DFT results

Cu3Au-type Ir₃Nb, +0.75% biaxial strain in the (001) plane
functional: PBEsol+DMFT
Sommerfeld parameter γ: 3.556 mJ/(mol K²)

PtRu₃Sc₂ (R-3m)
functional: PBEsol+DMFT
Sommerfeld parameter γ: 10.860 mJ/(mol K²)

hcp Ni, +4.5% shear strain between [1-100] and [11-20]
functional: PBEsol+DMFT
Sommerfeld parameter γ: 28.03 mJ/(mol K²)
measured: unstrained Ni (Fm-3m): Sommerfeld coefficient = 7.02 mJ/(mol K²) (low temperature, low-temperature heat capacity)

SeV₂ (P4/nmm)
functional: PBEsol+DMFT
Sommerfeld parameter γ: 7.650 mJ/(mol K²)

O₃V₂ (Immm)
functional: PBEsol+DMFT
Sommerfeld parameter γ: 20.755 mJ/(mol K²)

Mn5Si2 (C2/m)
functional: PBEsol+DMFT
Sommerfeld parameter γ: 96.18 mJ/(mol K²)

RhPt2Ge4 (C2/m), (010) surface, 5.0 Å film
functional: PBEsol+DMFT
Sommerfeld parameter γ: 7.518 mJ/(mol K²)

C₄HfMoSi₂ (P3m1)
functional: PBEsol+DMFT
Sommerfeld parameter γ: 6.744 mJ/(mol K²)

CoRuSb₂Ti₂ (R3m), on the lattice of Ti2FeCoSb2
functional: PBEsol+DMFT
Sommerfeld parameter γ: 15.714 mJ/(mol K²)

AlB2-type CrB2 (P6/mmm)
functional: PBEsol+DMFT
Sommerfeld parameter γ: 17.916 mJ/(mol K²)
measured: Sommerfeld coefficient = 12.99 mJ/(mol K²) (at a low temperature, from the heat capacity, on a single crystal)

ordered W₀.₈Mo₀.₂ (I4/m), (100) face, 7.0 Å film
functional: PBEsol+DMFT
Sommerfeld parameter γ: 1.984 mJ/(mol K²)

PtSe₆SnTi (P312), at 6 GPa
functional: PBEsol+DMFT
Sommerfeld parameter γ: 3.690 mJ/(mol K²)